Calculated properties

NbTeSe (R3m) by r2SCAN+rVV10 -> permittivity at 633 nm (ε1) 13, permittivity at 633 nm (ε2) 7.4
YLu₅WO₁₂ (No. 1) by r2SCAN -> mean distance from Lu to its 7 nearest neighbours 2.307 Å
H-type La2Si2O7 (P-1), at 600 K by r2SCAN -> lattice thermal conductivity 1.5 W/(m K), isotopically pure lattice thermal conductivity 1.5 W/(m K), lattice thermal conductivity in 100 nm grains 1.3 W/(m K), lattice thermal diffusivity 0.53 mm²/s, isochoric heat capacity 2.78 MJ/(m³ K), heat capacity weighted anharmonic linewidth percent of frequency 4.3
NbNi₄ (100) (No. 74), slab thickness = 7.6 Å by BEEF-vdW (remark: doubtful: it includes the strain energy of another functional's geometry) -> surface energy 2.21 J/m²
SrPbTi2O6 (Pmm2) by r2SCAN (remark: doubtful) -> hole mass (harmonic mean over directions) 1.051 m_e
tetragonal PdS (001)/trirutile MgTa₂O₆ (100) by r2SCAN+rVV10 -> work of separation 0.430 J/m², shortest distance across 2.16 Å, interface dipole 0.678 eV
alpha-cristobalite GeO₂ (No. 92), Hᵢ center by r2SCAN with HSE06 band edges -> unpaired electrons (charge +1) 0.00, unpaired electrons (charge 0) 1, unpaired electrons (charge -1) 0.00
film of trigonal La₂O₃ (0001) on hexagonal CaIn₂P₂ (0001) by r2SCAN+rVV10 with HSE06 band edges -> valence offset (film less substrate) -2.74 eV, conduction offset (film less substrate) 1.39 eV
Cd2Sn2As2BiSb (C2), +1.2% uniaxial strain along [100] by PBEsol -> lowest optical phonon at the zone centre (negative if imaginary) 30.14 cm⁻¹
Cd₂AsBr (No. 122) by HSE06 -> calculated band gap 1.38 eV
LuBiTe₃ (No. 160) by r2SCAN+rVV10 -> electron effective mass 0.68 electron masses
Zr3Cu4Si2 on AlGaAs2(110) by r2SCAN with HSE06 band edges (remark: this method failed its lab check) -> electron barrier 0.58 eV, hole barrier 1.15 eV
HgAsP (No. 156), holes by r2SCAN + spin-orbit coupling (remark: The undoped crystal's own electrons and holes change the coefficient by 10 μV/K or more up to 10¹⁹ per cm³ at 600 K and up to 10¹⁹ at 900 K, and the second set's often at heavier doping and lower temperature too. Those values, of which some even have their sign reversed, hang on the gap, and on giving electrons and holes the same relaxation time. r2SCAN usually makes a gap too narrow. HSE06 gives these bands a gap of 0.61 eV) -> Seebeck coefficient at 600 K (doping 1e+18 per cm³) 97 μV/K, Seebeck coefficient at 600 K (doping 1e+19 per cm³) 396 μV/K, Seebeck coefficient at 600 K (doping 1e+20 per cm³) 219 μV/K, Seebeck coefficient at 600 K (doping 1e+21 per cm³) 73 μV/K
Ca₂CoSbO₆ (No. 14) by r2SCAN+U -> mean phonon frequency (Ca) 217 cm-1, mean phonon frequency (Co) 237 cm-1, mean phonon frequency (Sb) 241 cm-1, mean phonon frequency (O) 416 cm-1
V₄NO (No. 109) by PBEsol -> density of states within about 0.4 eV of the Fermi level 0.803 states/eV per atom
anti-CdI2-type Ta₂C, electrons in the conduction band by HSE06 + spin-orbit coupling -> Seebeck coefficient at 900 K (doping 1e+18 per cm³) -78 μV/K, Seebeck coefficient at 900 K (doping 1e+19 per cm³) -78 μV/K, Seebeck coefficient at 900 K (doping 1e+20 per cm³) -77 μV/K, Seebeck coefficient at 900 K (doping 1e+21 per cm³) -72 μV/K
RaPdO₂ (No. 63), Se_O center, on 1 of 16 sublattice sites by r2SCAN+D3(BJ) (remark: doubtful: it includes the strain energy of another functional's geometry) -> substitution energy 1.82 eV
TeO₂ (No. 46) by r2SCAN (remark: signs depend on the cell's orientation) -> Pockels coefficient (r51) 4.96 pm/V, Pockels coefficient (r33) 2.01 pm/V, Pockels coefficient (r23) -1.55 pm/V, Pockels coefficient (r13) 1.01 pm/V, Pockels coefficient (r42) -0.58 pm/V
LiCa2InO4 (P2/m) by r2SCAN + spin-orbit coupling -> valence spin splitting 0.00 meV, valence spin splitting coefficient α 0.00 eV Å, conduction spin splitting 0.00 meV, conduction spin splitting coefficient α 0.00 eV Å
chalcopyrite AgGaTe₂ by r2SCAN -> volume 30.7 Å³ per atom; vs experiment: volume = 29.51 Å³/atom (diffraction)
Y₂Ru₂O₇ (No. 227) by r2SCAN -> energy above hull 0.0 meV/atom, cohesive energy 6.16 eV/atom, density 6.25 g/cm³
Sc₂ZnGeO₆ (No. 146), [112̄0], [11̄00] shear strain component = +5.4% by r2SCAN -> energy relative to the unstrained cell 7.535 meV/atom, shear stress 4.130 GPa
CaEu₂TaO₆ (No. 14) by r2SCAN -> field gradient Vzz (Ca) -1.13 ×10²¹ V/m², field gradient's asymmetry (Ca) 0.51, quadrupole coupling size (Ca) 1.12 MHz, highest NQR line (Ca) 0.233 MHz, field gradient Vzz (Ta) -6.23 ×10²¹ V/m², field gradient's asymmetry (Ta) 0.93
beta-NaFeO2-type MgSiN₂ (100) by r2SCAN+rVV10 -> surface semilocal ionisation energy 5.72 eV, surface semilocal electron affinity 0.97 eV
chalcopyrite CdSnP₂ (No. 122) by HSE06 -> calculated least direct gap 1.14 eV; vs experiment: band gap = 1.16 eV (300 K, reflectance spectra)
RbFeSi₃O₈ feldspar (No. 2) by r2SCAN+U -> nearest neighbours (Si–O) 1.60 Å, nearest neighbours (Fe–O) 1.86 Å, nearest neighbours (Rb–O) 2.91 Å
Sr₃Cu₂O₆ (No. 139) by r2SCAN -> bulk modulus 117 GPa
HfTiC (No. 59) by r2SCAN -> quadrupole coupling size (Ti) 30.8 MHz, highest NQR line (Ti) 6.58 MHz, field gradient Vzz (C) -0.44 ×10²¹ V/m², field gradient's asymmetry (C) 0.27
Ag2ZnSnTe4 (I-4) by r2SCAN+rVV10 shifted to the HSE06 gap -> refractive index at long wavelengths 3.19, electronic permittivity 10.2, refractive index at 589 nm 2.97, birefringence at long wavelengths 0.026, birefringence at 589 nm 0.206, onset of direct absorption at 1 per μm 0.98 eV
EuLaZnIn (No. 44) by r2SCAN -> volume 29.0 Å³ per atom
MnIr₂Al₃ (No. 123) by r2SCAN -> volume 13.6 Å³ per atom
CoPt (Cmcm) by r2SCAN -> site moments (Co) 2.21 μB, site moments (Pt) 0.42 μB; vs experiment: CoPt (P4/mmm): ordered moment = 1.7 μB (powder, for Co, neutron diffraction), ordered moment = 0.25 μB (powder, for Pt, neutron diffraction)